| composition | unit-cell volume [Å³], lab-measured |
|---|---|
| C3S8 (P-1, Z = 2, diffraction) | 461.6 |
| Li2Sb (P-62c, 18 atoms per cell, diffraction) | 356.9 |